Formula	Symmetry	System	Theory	Result	measured
calcite calcium carbonate	R-3c, #167	+3% axial strain in the [0001] direction	AM05	orientationally averaged effective hole mass (harmonic average) 2.458 mₑ	-
Ga2Al3SiSb4	C2	-	PBEsol, quasi-harmonic to first order	mean linear thermal expansivity at 300 K calculated with the PBEsol functional 4.4 ppm/°C; average α$_{L}$ (PBEsol, 300–1000 K) 5.2 ppm/°C; average Grüneisen parameter at 300 K (PBEsol) 0.51; thermal pressure coefficient αK_T at 300 K (PBEsol) 0.72 MPa/K	-
ScReZn	P3m1	-	r²SCAN	ρ$_{calc}$ 9.73 g/cm³; energy of cohesion 4.69 eV per atom; DOS(E$_{F}$) 0.821 per eV per atom	-
SbTe	Fm-3m, #225	-	r²SCAN	net magnetization 0.0 μB per atom	-
CaCrC$_{2}$	P6$_{3}$/mmc, #194	-	GGA-PBE	volume 12 Å3/atom	-
Si$_{2}$CO$_{6}$	C222, #21	-	GGA-PBE	computed smallest valence-to-conduction band gap at the same k-point 6.278 eV	-
Ca2P	R-3m	-	r2SCAN+rVV10	ρ$_{calc}$ 1.78 g/cm³; energy relative to the most stable decomposition products 136 meV/atom; energy of cohesion 3.66 eV per atom; DOS(E$_{F}$) 0.50 per eV per atom	-
A15 V$_{3}$Sn	-	-	GGA-PBEsol	computed E$_{g}$ 0.0 eV	band gap = 0 eV (a metal, no gap)